DFT results

We ran Stillinger-Weber (force field) on orthorhombic CdZn$_2$Se$_2$Te in Cmc2$_1$ and found that its lowest zone-center optical phonon frequency (negative if imaginary) is 68.09 cm⁻¹.
When rhombohedral Pb$_3$MgSnS$_5$ in R3m is calculated with PET-OMat-S (machine-learned potential), the lowest zone-center optical phonon frequency (negative if imaginary) is 31.92 cm⁻¹.
When trigonal HfPt$_3$S$_8$ in P$\bar{3}$m1 ((0001)-plane biaxial strain: -1.5%) is calculated with r2SCAN+D3(BJ), the lowest zone-center optical phonon frequency (negative if imaginary) is 20.95 cm⁻¹.
When tetragonal MnCuZn$_6$ in P4/mmm (+2% biaxial strain parallel to (001), zero out-of-plane strain) is calculated with hybrid DFT (HSE06), the lowest zone-center optical phonon frequency (negative if imaginary) is 56.03 cm⁻¹.
When trigonal ordered Ba$_{0.5}$Ca$_{0.5}$AgAs in P$\bar{3}$m1 ((11$\bar{2}$0)-plane biaxial strain: -2%) is calculated with DFT (r2SCAN), the lowest zone-center optical phonon frequency (negative if imaginary) is 35.86 cm⁻¹.
When orthorhombic Zr$_2$Fe$_2$Al in Immm ([100] axis strained uniaxially by -3%) is calculated with EAM (force field), the lowest zone-center optical phonon frequency (negative if imaginary) is 65.64 cm⁻¹.
We ran DFT (r2SCAN) on tetragonal BeMgCd$_2$Te$_4$ in P$\bar{4}$2m ((001)-plane biaxial strain: -1.6%) and found that its lowest zone-center optical phonon frequency (negative if imaginary) is 38.08 cm⁻¹, its direction-averaged optical dielectric constant is 6.716, its polarization-averaged long-wavelength refractive index is 2.591 and its birefringence Δn (n$_e$ − n$_o$) is 0.056.
We ran HSE06+D3(BJ) on rhombohedral Ag$_2$ZrCl$_6$ in R$\bar{3}$ and found that its lowest zone-center optical phonon frequency (negative if imaginary) is 12.11 cm⁻¹.
When cubic MgAu$_2$Sn in Fm$\bar{3}$m is calculated with HISS+SOC, the lowest zone-center optical phonon frequency (negative if imaginary) is 54.63 cm⁻¹.
We ran PET-MAD-S 1.6 (machine-learned potential) on monoclinic LaNbS$_4$ in P2/c and found that its lowest zone-center optical phonon frequency (negative if imaginary) is 66.74 cm⁻¹.
When orthorhombic ordered Ba$_2$Zn$_{0.5}$Cd$_{0.5}$ in Cmmm ((001)-plane biaxial strain: -4.5%) is calculated with PET-OMat-S (machine-learned potential), the lowest zone-center optical phonon frequency (negative if imaginary) is 27.92 cm⁻¹.
We ran DFT (r2SCAN) on orthorhombic TlGaAl$_3$As$_5$ in Imm2 and found that its lowest zone-center optical phonon frequency (negative if imaginary) is 38.14 cm⁻¹.
When In4Au4BiSb3 in P-43m is calculated with DFT (r2SCAN), the lowest zone-center optical phonon frequency (negative if imaginary) is 31.11 cm⁻¹.
When KNaNb2O6 in Pm (-2.25% biaxial strain in the (001) plane) is calculated with DFT (r2SCAN), the lowest zone-center optical phonon frequency (negative if imaginary) is 96.70 cm⁻¹, the direction-averaged optical dielectric constant is 4.684 and the polarization-averaged long-wavelength refractive index is 2.164. As measured, Na0.5K0.5NbO3 (alloy, Amm2) has a refractive index of 2.247 (film, at 670 nm, in the basal plane, 298 K, waveguide refractometry). As measured, unstrained KNaNb2O6 (alloy, Amm2) has an electronic permittivity of 4.8 (99% dense, 295 K, oscillator fit to infrared reflectivity and THz spectra).
We ran rVV10 on orthorhombic Ga$_2$AlB$_2$N$_5$ in Imm2 (external pressure of 2 GPa) and found that its lowest zone-center optical phonon frequency (negative if imaginary) is 152.3 cm⁻¹.
When rhombohedral Y$_3$AlN$_4$ in R3m is calculated with MACE-MPA-0 (machine-learned potential), the lowest zone-center optical phonon frequency (negative if imaginary) is 41.92 cm⁻¹.
When TaW2Cr in Imm2 is calculated with hybrid DFT (HSE06), the lowest zone-center optical phonon frequency (negative if imaginary) is 152.4 cm⁻¹.
When foordite (SnNb$_2$O$_6$) ((001)-plane biaxial strain: -1.5%) is calculated with DFT (PBEsol), the lowest zone-center optical phonon frequency (negative if imaginary) is 62.92 cm⁻¹, the direction-averaged optical dielectric constant is 7.079 and the polarization-averaged long-wavelength refractive index is 2.661.
When orthorhombic Hf$_4$NiZn in Cmmm is calculated with DFT (PBEsol), the lowest zone-center optical phonon frequency (negative if imaginary) is 51.11 cm⁻¹.
We ran rigid-ion Morse (force field) on rhombohedral MgAl$_2$TiO$_6$ in R3 ([0001] axis strained uniaxially by -3.6%) and found that its lowest zone-center optical phonon frequency (negative if imaginary) is 242.3 cm⁻¹.
When tetragonal PtCu$_4$ in I4/m is calculated with hybrid DFT (HSE06), the lowest zone-center optical phonon frequency (negative if imaginary) is 126.8 cm⁻¹.
We ran DFT (PBEsol) on tetrabasic lead sulfate (Pb$_5$SO$_8$) ((001)-plane biaxial strain: +2%) and found that its lowest zone-center optical phonon frequency (negative if imaginary) is 23.95 cm⁻¹.
We ran PET-OMAD-S (machine-learned potential) on BaCaLi2Bi4 in Imma and found that its lowest zone-center optical phonon frequency (negative if imaginary) is -38.73 cm⁻¹.
We ran PET-OMat-S (machine-learned potential) on Sn7Ge3PbSi in P3m1 (at 1.5 GPa) and found that its lowest zone-center optical phonon frequency (negative if imaginary) is 22.64 cm⁻¹.
We ran PET-OMat-S (machine-learned potential) on orthorhombic ordered Mg$_{0.2}$Hg$_{0.8}$S$_{0.2}$Te$_{0.8}$ in Imm2 and found that its lowest zone-center optical phonon frequency (negative if imaginary) is 16.27 cm⁻¹, its average lattice thermal conductivity at 300 K is 0.624 W/(m·K) and its mean κ$_{lat}$ of the monoisotopic crystal at T = 300 K is 0.627 W/(m·K).
We ran DFT (PBEsol) on Heusler TiCo$_2$Ge ((110)-plane biaxial strain: -1%) and found that its lowest zone-center optical phonon frequency (negative if imaginary) is 213.0 cm⁻¹.
When tetragonal SrAgAl$_6$ in P4/mmm is calculated with DFT (PBEsol), the lowest zone-center optical phonon frequency (negative if imaginary) is 72.44 cm⁻¹, the phonon contribution to the basal-plane electrical resistivity at 300 K is 14.50 micro-ohm cm, the e-ph resistivity at 300 K (I ∥ c) is 25.67 micro-ohm cm, the e-ph coupling constant is 0.356 and the electronic mean free path ℓ at 300 K is 11.54 nm.
When monoclinic Ti$_2$Mo$_2$C$_3$ in C2/m ((001)-plane biaxial strain: +2.25%) is calculated with DFT (r2SCAN), the lowest zone-center optical phonon frequency (negative if imaginary) is 173.6 cm⁻¹.
We ran DFT (PBEsol) on HfNb3C2N2 in Pmmm and found that its lowest zone-center optical phonon frequency (negative if imaginary) is 115.2 cm⁻¹.
We ran hybrid DFT (HSE06) on KMg4SbBi2 in P4/mmm and found that its lowest zone-center optical phonon frequency (negative if imaginary) is 42.11 cm⁻¹.
When Y4Ir3Pd in P4/mmm is calculated with DFT (PBEsol), the lowest zone-center optical phonon frequency (negative if imaginary) is 74.09 cm⁻¹, the phonon contribution to the basal-plane electrical resistivity at 300 K is 12.23 micro-ohm cm, the e-ph resistivity at 300 K (I ∥ c) is 8.395 micro-ohm cm, the e-ph coupling constant is 0.200 and the electronic mean free path ℓ at 300 K is 15.41 nm.
We ran DFT (r2SCAN) on tetragonal La$_3$In$_2$ in I4/mmm and found that its lowest zone-center optical phonon frequency (negative if imaginary) is 33.71 cm⁻¹.